First-principles data

At the r²SCAN+rVV10 level, monoclinic AgCuSbTe3 in P2_1/m, no. 11 shows a states at Fermi level with spin-orbit coupling of 0.42 per eV per atom. At the PBEsol level, trigonal GaAlAsSb in P3m1, no. 156 (-2.4% biaxial strain in the (0001) plane) shows a volume of 24.7 Å³ per atom. According to TM, tetragonal Mn-Fe-Co compound MnFe2Co3 in P4/mmm, no. 123 (+1.2% biaxial strain in the (110) plane) has a density of states within about 0.2 eV of the Fermi level of 0.266 states/eV per atom, a spin polarisation near the Fermi level of 44.40 % and a largest spin moment on one atom of 3.250 μB. According to r²SCAN, monoclinic Nb4AsP3 in C2, no. 5 (+1.5% biaxial strain in the (001) plane, other dimensions held) has a lowest optical phonon at the zone centre (negative if imaginary) of 146.5 cm⁻¹. According to r²SCAN, orthorhombic Sc-Pd compound ScPd in Cmcm, no. 63 has a wavelength (dip in reflectance) of 400 nm and a reflectance (dip in reflectance) of 36 %. At the r²SCAN+rVV10 level, IGTO glass (Sn:Ga:In = 75:16:9) (remark: a learned potential made the glass; this method failed its lab check; its conductivities tend to be low) shows a Allen-Feldman thermal conductivity at 300 K of 0.777 W/(m K) and a thermal diffusivity at 300 K of 0.324 mm²/s. According to r²SCAN, the (111) surface of Mg4Rh7As6 in Im-3m has a surface energy of 1.15 J/m². According to r²SCAN, rhombohedral RbTl(SeO4)2 in R-3, no. 148 has a volume of 16.3 Å³ per atom. According to r²SCAN, Zr3O2 in R-3c has a field gradient Vzz (Zr) of 5.01 ×10²¹ V/m², a field gradient's asymmetry (Zr) of 0.11, a quadrupole coupling size (Zr) of 21.3 MHz, a highest NQR line (Zr) of 6.38 MHz, a field gradient Vzz (O) of -1.42 ×10²¹ V/m² and a field gradient's asymmetry (O) of 0.00. At the r²SCAN level, Sr3MgPdO6 in R-3c shows a rms displacement along one axis at 0 K (Sr) of 0.038 Å, a rms displacement along one axis at 0 K (Mg) of 0.051 Å, a rms displacement along one axis at 0 K (Pd) of 0.029 Å and a rms displacement along one axis at 0 K (O) of 0.057 Å. At the r²SCAN level, Na3Sr2NpO6 in C2/m shows an effective density of valence states at 300 K of 9.9e+20 per cm³, a distance to the next valence band of its spin of 0.49 eV and a distance to the valence top of the other spin of 2.11 eV. At the r²SCAN level, orthorhombic La6Zn5Si (lanthanum zinc silicide) in Cmmm, no. 65 shows a field gradient Vzz (Si) of -0.43 ×10²¹ V/m² and a field gradient's asymmetry (Si) of 0.03. At the PET-OMat-S (machine-learned potential) level, monoclinic Y-Sc-Rh-Ni compound YSc2Rh3Ni6 in C2/m, no. 12 shows a formation energy of -0.41 eV per atom. At the HSE06 + spin-orbit coupling level, CB electrons in orthorhombic KCuS (potassium copper sulfide) in Pnma, no. 62 shows a Seebeck coefficient at 900 K (doping 1e+18 per cm³) of -614 μV/K, a Seebeck coefficient at 900 K (doping 1e+19 per cm³) of -417 μV/K, a Seebeck coefficient at 900 K (doping 1e+20 per cm³) of -229 μV/K and a Seebeck coefficient at 900 K (doping 1e+21 per cm³) of -91 μV/K. At the rev-vdW-DF2 level, Cl in Cmce (at 6 GPa) (remark: without LO-TO splitting) shows a highest zone-center phonon of 443 cm⁻¹. As measured, Cl (Cmce) at ambient pressure has a highest zone-centre phonon of 540 cm⁻¹ (15 K, Raman spectroscopy). At the r²SCAN+rVV10 level, CaLaBiTe in R3m shows an energy above hull of 68 meV/atom, a cohesive energy of 4.42 eV/atom, a density of 6.19 g/cm³ and a formation energy with spin-orbit coupling of -1.536 eV/atom. According to r²SCAN-L, cubic Zr3TiO8 (zirconium titanium oxide) in P-43m, no. 215 has a calculated band gap of 3.50 eV. According to r²SCAN, trigonal In2Ga2As3Sb in P3m1, no. 156 (-1% biaxial strain in the (0001) plane) has a lowest optical phonon at the zone centre (negative if imaginary) of 30.02 cm⁻¹. At the r²SCAN+U shifted to the HSE06 gap level, triclinic vanadium oxydifluoride in P1, no. 1 shows a refractive index at long wavelengths of 2.00, an electronic permittivity of 4.02, a refractive index at 589 nm of 2.21, a birefringence at long wavelengths of 0.309, a birefringence at 589 nm of 0.474 and an onset of direct absorption at 1 per μm of 2.48 eV. According to r²SCAN+rVV10, Mo(110) on V2C(111) (ζ-Fe2N structure) has a work of separation of 4.53 J/m², a work of adhesion (at most twice the metal's surface energy) of 4.53 J/m², a contact angle of 70 degrees and a spacing of 1.59 Å. At the r²SCAN+rVV10 level, amorphous Sb53Te27Se20 (remark: a learned potential made the glass) shows a density of 5.809 g/cm³, a Young's modulus of 24.378 GPa, a mean coordination of 2.737, a mean bond length of 2.834 Å and a formation energy of -0.026 eV/atom. At the r²SCAN level, orthorhombic Sr-Cu-Zn compound Sr2Cu5Zn4 in Fmmm, no. 69 shows a width of hyperbolic range of 0.00 eV and a mean interband ε2 from 800 to 2500 nm of 48. According to r²SCAN, tetragonal Sc-Ni-Au compound Sc3NiAu2 in P4/mmm, no. 123 has an elastic constant (C11) of 163 GPa, an elastic constant (C12) of 86.7 GPa, an elastic constant (C13) of 96.1 GPa, an elastic constant (C33) of 163 GPa, an elastic constant (C44) of 46.9 GPa and an elastic constant (C66) of 44.8 GPa. At the r²SCAN+rVV10 level, the FeS2(100) [Pa-3]/MgS(100) [Fm-3m] interface shows a work of separation of 1.01 J/m², a shortest distance across of 2.50 Å and an interface dipole of 0.656 eV.